Tables give the electron affinity of U as 30 kJ/mol. The electron affinity of Ne is not positive, as its atom forms no stable anion. The measured electron affinity of Dy is 1.5 kJ/mol. The electron affinity of Sb is 101 kJ/mol.